Pd$_5$MnAl$_4$ (space group P4/mmm, #123) | SevenNet-l3i5 (machine-learned potential) (remark: not the ground state; doubtful: it relaxed to a cell whose proportions differ from the given one's by over 8%) | bulk modulus B 134 GPa
ZnNi$_2$Ti (space group P4/mmm, #123) | r²SCAN | bulk modulus B 168 GPa
Au$_2$SrP$_4$ (space group Fddd, #70) | r²SCAN | bulk modulus B 48 GPa
InCuSe$_2$ (space group Pna2$_1$, #33), non-spin-polarized | r²SCAN | bulk modulus B 61 GPa; vs lab value: InCuSe2 (chalcopyrite, I-42d): bulk modulus = 48 GPa
LaBiAl2O6 (space group Imm2) | r²SCAN | bulk modulus B 166 GPa
CaMg3Sb2N6 (space group P1) | GGA-PBEsol | bulk modulus B 112 GPa
GaRh$_2$Fe$_2$ (space group R$\bar{3}$m, #166) | r²SCAN | bulk modulus B 192 GPa
Ti2CuAl5 (space group P4/mmm) | GGA-PBEsol | bulk modulus B 113 GPa
RhCrTi$_2$ (space group P4/mmm, #123) | r²SCAN | bulk modulus B 168 GPa
zinc-blende ZnS (space group F$\bar{4}$3m, #216) | r²SCAN+D4 | bulk modulus B 81 GPa; vs lab value: bulk modulus = 77.1 GPa
Pt$_6$PdNi$_2$Ca$_3$ (space group R$\bar{3}$m, #166) | r²SCAN | bulk modulus B 146 GPa
Ni6SnSe2 (space group I4mm) | r²SCAN | bulk modulus B 129 GPa
Zn$_3$HfMg$_2$ (space group P4/mmm, #123) | PET-OMAD-S (machine-learned potential) | bulk modulus B 70 GPa
InVO4 (space group Pnc2) | r²SCAN | bulk modulus B 145 GPa; vs lab value: InVO4 (Cmcm): bulk modulus = 69 GPa (powder, synchrotron X-ray diffraction in a diamond-anvil cell)
Pb$_2$O$_3$ (space group P2$_1$/c, #14) | r²SCAN | bulk modulus B 78 GPa
Fe$_{13}$Si$_3$ (space group Pm$\bar{3}$m, #221) | r²SCAN | bulk modulus B 178 GPa
Pt$_2$MnZr (space group I$\bar{4}$m2, #119) | r²SCAN | bulk modulus B 184 GPa
ThNBr (space group P4/nmm) | r²SCAN+rVV10 | bulk modulus B 60 GPa
CuIr$_4$ (space group I4/m, #87) | HSE | bulk modulus B 339 GPa
BeHgS2 (space group R3m) | GGA-PBEsol | bulk modulus B 70 GPa
ordered Sr$_{3.5}$Ca$_{0.5}$IrO$_6$ (space group R32, #155) | r²SCAN | bulk modulus B 110 GPa
SnTi$_2$C MAX phase | vdW-DF2 | bulk modulus B 112 GPa; vs lab value: bulk modulus = 152 GPa (MAX phase)
ordered CsZnAs$_{0.5}$P$_{0.5}$ (space group P$\bar{6}$m2, #187), superlattice, 1/1 stacking | GGA-PBEsol | bulk modulus B 36 GPa
CsReBr4 (space group Pbca) | r²SCAN+rVV10 | bulk modulus B 12 GPa
YCoF6 (space group R-3) | MACE-MPA-0 (machine-learned potential) | bulk modulus B 6 GPa
Tb3CuSnS7 (space group P63) | r²SCAN | bulk modulus B 65 GPa
TiMnCuS$_4$ (space group Imma, #74) | r²SCAN | bulk modulus B 88 GPa
HfPd$_3$ (space group Pm$\bar{3}$m, #221) | BEEF-vdW | bulk modulus B 168 GPa
CuAsS (space group R$\bar{3}$m, #166) | r²SCAN+rVV10 | bulk modulus B 46 GPa
Nb$_6$P$_2$N (space group C2/m, #12) | r²SCAN | bulk modulus B 220 GPa
VTiH$_4$ (space group R$\bar{3}$m, #166) | GGA-PBEsol | bulk modulus B 169 GPa
Al$_2$YSc$_3$N$_6$ (space group P$\bar{3}$m1, #164) | r²SCAN | bulk modulus B 216 GPa